Computed values

the strontium beryllium arsenide Sr2BeAs2 in Cmc21, No. 36 was studied in r²SCAN (remark: without LO-TO splitting), where its highest zone-center phonon frequency equals 528 cm-1. the calcium tin antimonide CaSn2Sb in P4/mmm, No. 123 (ε_biax = -4.5% in the (001) plane) was studied in GGA-PBEsol (remark: without LO-TO splitting), where its highest zone-center phonon frequency equals 211 cm-1. Within PET-OMat-S (machine-learned potential), Co2NiCu intermetallic in P21/m, No. 11 (remark: without LO-TO splitting) is found to have a highest zone-center phonon frequency of 285 cm-1. Within GFN1-xTB (tight binding), GaAl2P3 in P3m1 (-1.6% uniaxial strain along [0001]) (remark: without LO-TO splitting) is found to have a highest zone-center phonon frequency of 404 cm-1. the potassium silver carbide KAgC2 in P4/mmm, No. 123 (ε_biax = -0.75% in the (110) plane) was studied in LDA (remark: without LO-TO splitting), where its highest zone-center phonon frequency equals 2035 cm-1. Experiment gives unstrained KAgC2 (P4/mmm) a highest zone-centre phonon of 1963 cm⁻¹ (Raman). Cs2ThBr5I in I4mm (+0.8% uniaxial strain along [100]) was studied in GGA-PBEsol (remark: without LO-TO splitting), where its highest zone-center phonon frequency equals 189 cm-1. TiGaLaBaO6 in F-43m, No. 216 was studied in r²SCANh (remark: without LO-TO splitting), where its highest zone-center phonon frequency equals 794 cm-1. Within r²SCAN, Hf2IrPd intermetallic in I4/mmm, No. 139 (remark: without LO-TO splitting) is found to have a highest zone-center phonon frequency of 142 cm-1.